DFT (r2SCAN) gives CaCoPt2Si2 (Cmmm) an average volume per atom of 16 Å3/atom.

r2SCAN+U predicts that NaCaMgCrSi$_4$O$_{12}$ (C2, No. 5) has a sodium electric field gradient (V$_{zz}$) of 1.14 ×10²¹ V/m², a Na quadrupolar asymmetry parameter η$_Q$ of 0.38, a Na quadrupolar coupling magnitude of 2.85 MHz, a maximum sodium nuclear quadrupole resonance (NQR) frequency of 1.46 MHz, a calcium electric field gradient (V$_{zz}$) of 4.71 ×10²¹ V/m² and a Ca quadrupolar asymmetry parameter η$_Q$ of 0.52.

DFT (r2SCAN) predicts that the (100) surface of Bi2Ti2O7 (P41212) has a valence band maximum below the vacuum level of 6.2 eV.

DFT (r2SCAN) predicts that PdAu$_3$In$_2$ (C2/m, No. 12) has an E$_f$ of -0.2 eV atom⁻¹.

r2SCAN+U+rVV10 gives K3Fe2Br8 (P-1) a largest on-site spin moment (sphere-integrated) of 3.74 μ_B.

DFT (r2SCAN) gives Ag substituting for Zn (site 3 of 3) in Ti2Zn5Sn (Pbam) (1 in 20) a lattice constant a of 5.657 Å, a b-axis length of 11.24 Å, a cell parameter along the c axis of 3.948 Å, an average distance from the dopant site to its 12 nearest neighbors of 2.820 Å and a relative change in volume per atom of 0.877 %.

r2SCAN+rVV10 predicts that C$_{32}$H$_{28}$N$_2$S$_4$ (P$\bar{1}$, No. 2) has a formation energy relative to the convex hull of 180 meV per atom, an atomization energy per atom of 5.04 eV atom⁻¹ and a density of 1.42 g/cm³.

r2SCAN+U gives ilmenite-type MnVO$_3$ (P$\bar{1}$, No. 2) a V–O nearest-neighbor distance of 1.79 Å and a Mn–O nearest-neighbor distance of 2.06 Å.

RPBE gives rock-salt calcium sulfide (remark: without LO-TO splitting) a highest optical phonon frequency at Γ of 199 1/cm. Experiment gives it a highest zone-centre phonon of 229 cm⁻¹ (single crystal, infrared reflection).

r2SCAN+rVV10 predicts that C$_{14}$H$_{18}$CdO$_{12}$S$_2$ (P$\bar{1}$, No. 2) has a B/G of 2.71, a P-wave velocity V$_P$ of 4.27 km/s, a transverse elastic wave velocity v$_t$ of 2.12 km/s, a mean sound speed of 2.38 km/s, a Debye temperature (Θ$_D$) of 337 K and a minimum lattice contribution to the thermal conductivity of 1.1 W m⁻¹ K⁻¹.

hybrid DFT (HSE06) predicts that a Cu$_{\mathrm{i}}$ center in amorphous Ti$_{33.33}$O$_{66.67}$ (at.%) (average over sites) (remark: this method failed its lab check; a learned potential made the glass) has an ε(2+/3+) − E$_v$ of 1.04 eV, an E$_c$ − ε(2+/3+) of 3.20 eV, an ε(+/2+) − E$_v$ of 2.54 eV and an E$_c$ − ε(+/2+) of 1.70 eV.

r2SCAN shifted to the HSE06 gap gives Na$_{5}$S$_{5}$U (C2/m, No. 12) a theoretical absorption edge offset above E$_g$ of 0.44 eV, an energy at which direct absorption first reaches 10 per micrometre of 3.21 eV, a direct-transition absorption coefficient α(589 nm) of 0.00 per μm and a maximum theoretical PV efficiency for a 0.5-micrometer-thick absorber (direct absorption only) of 3.1 %.

hybrid DFT (HSE06) predicts that a V$_{\mathrm{Ba}}$ center in BaSc$_2$Si$_3$O$_{10}$ (P2$_1$/m, No. 11) (remark: further charges may be stable) has an E$_c$ − ε(+/2+) of 5.89 eV, a donor ionization energy (0/+) of 5.82 eV, an ε(2-/0) − E$_v$ of 1.29 eV and an E$_c$ − ε(2-/0) of 5.54 eV.

r2SCAN+rVV10 gives the 2D heterostructure PdS$_2$/HfSSe an interlayer binding energy per unit area of 14.85 meV/Å^2, a vdW gap width of 3.238 Å and an interface dipole potential step of -0.066 eV.

DFT (r2SCAN) predicts that Sc3RhO6 (R-3) has a density of 4.77 g/cm³, an energy above the convex hull of competing phases of 5 meV per atom and an atomization energy per atom of 6.57 eV atom⁻¹.

PET-OMAD-S+D3(BJ) (machine-learned potential) predicts that InGaAlP3 (C2221) has an E$_f$ of -0.3 eV atom⁻¹.

hybrid DFT (HSE06) predicts that Li$_4$Cr$_3$Sn$_2$V$_3$O$_{16}$ (P1, No. 1) has a theoretical energy gap of 2.1 eV.

DFT (r2SCAN) gives MoMn$_3$B$_4$ (Pm, No. 6) (remark: metallic, and in good metals electrons carry most of the heat) a B/G of 1.32, a P-wave velocity V$_P$ of 8.35 km/s, a transverse elastic wave velocity v$_t$ of 5.12 km/s, a mean sound speed of 5.66 km/s, a Debye temperature (Θ$_D$) of 808 K and a minimum lattice contribution to the thermal conductivity of 2.4 W m⁻¹ K⁻¹.

DFT (r2SCAN) predicts that Ti$_5$PdZn$_2$ (I4/mmm, No. 139) has an average partial charge on titanium by Bader partitioning of 0.83 e, an average partial charge on palladium by Bader partitioning of -2.16 e and an average partial charge on zinc by Bader partitioning of -1.00 e.

DFT (r2SCAN) gives WMo2Ga8 (C2/m) a W 5d electron count per atom (filled states) of 5.3, a centroid of the occupied W 5d PDOS (E$_F$ = 0) of -2.61 eV, a Mo 4d electron count per atom (filled states) of 5.6, a centroid of the occupied Mo 4d PDOS (E$_F$ = 0) of -2.10 eV, a Ga 4s electron count per atom (filled states) of 1.0 and a centroid of the occupied Ga 4s PDOS (E$_F$ = 0) of -6.86 eV.

DFT (r2SCAN) gives NdRhSi$_2$ (Cmcm, No. 63) a Δ$_{SC}$ (no 4f moments) of 0.60 meV, a relative variation of the superconducting energy gap with 4f local moments excluded of 30 %, a λ$_L$ (no 4f moments) of 52 nm, a superconducting coherence length without 4f magnetic moments of 130 nm, an electronic specific heat coefficient γ including electron-phonon enhancement of 6.6 mJ/(K² mol of formula units) and a N(E$_F$) for both spins of 0.42 per eV per atom.

r2SCAN+rVV10 predicts that Pnma PtGe(001) on F-43m SiC(110) has a smallest cross-interface atomic separation of 1.96 Å and an interfacial dipole energy of -0.57 eV.

DFT (r2SCAN) predicts that BaSr6Ca6 (P6/mmm) has a closest Ca–Ca contact distance of 3.83 Å, a Sr–Ca nearest-neighbor distance of 3.97 Å, a closest Sr–Sr contact distance of 4.09 Å and a Ba–Sr nearest-neighbor distance of 4.42 Å.

r2SCAN+U predicts that RbCe$_2$Br$_6$ (C2/c, No. 15) has a ⟨V$_{Bader}$⟩(Rb) of 30.0 Å3, a ⟨V$_{Bader}$⟩(Ce) of 23.4 Å3 and a ⟨V$_{Bader}$⟩(Br) of 44.7 Å3.

r2SCAN+rVV10 with HSE06 band edges gives Pd(111) on Ga2O3(100) (β-gallia structure) an electron barrier height of 1.07 eV. When Pd on Ga2O3 (β) is measured, the Schottky barrier for electrons is 1.29 eV (single crystal, (010) face, 300 K, I-V).

DFT (r2SCAN) gives Mg$_3$Pt$_4$Ga$_4$ (Immm, No. 71) an imaginary part of the interband dielectric function at 3 eV of 8.4 and an imaginary part of the interband dielectric function at 5 eV of 7.0.

r2SCAN with HSE06 band edges predicts that Dy on Sc's site in cubic Sc2O3 (Ia-3) (site 24d at 0.29 0 0.25, in the growth that favours it most) has a formation energy in the 0 charge state with the Fermi level at the valence band maximum of 0.41 eV.

r2SCAN+rVV10 gives HfRhSn (Pnma, No. 62) an E$_f$ of -0.7 eV atom⁻¹.

hybrid DFT (HSE06) predicts that the (10-11) surface of CuAl4 (R-3m) (4.9 Å film) has a theoretical energy gap of 0.0 eV.

r2SCAN+rVV10 gives CsLiTiCl6 (P312) a cesium electric field gradient (V$_{zz}$) of -7.98 ×10²¹ V/m², a Cs quadrupolar asymmetry parameter η$_Q$ of 0.00, a Cs quadrupolar coupling magnitude of 0.662 MHz, a maximum cesium nuclear quadrupole resonance (NQR) frequency of 0.142 MHz, a lithium electric field gradient (V$_{zz}$) of 0.00 ×10²¹ V/m² and a titanium electric field gradient (V$_{zz}$) of -0.25 ×10²¹ V/m².

r2SCAN+U+rVV10 predicts that RbMoBr$_6$ (C2/c, No. 15) has a Rb phonon band center of 75 1/cm, a Mo phonon band center of 169 1/cm and a Br phonon band center of 104 1/cm.

r2SCAN0 predicts that α-copper(I) azide has an E$_f$ of 0.6 eV atom⁻¹. Experimentally, it has a formation enthalpy of 281 kJ/mol.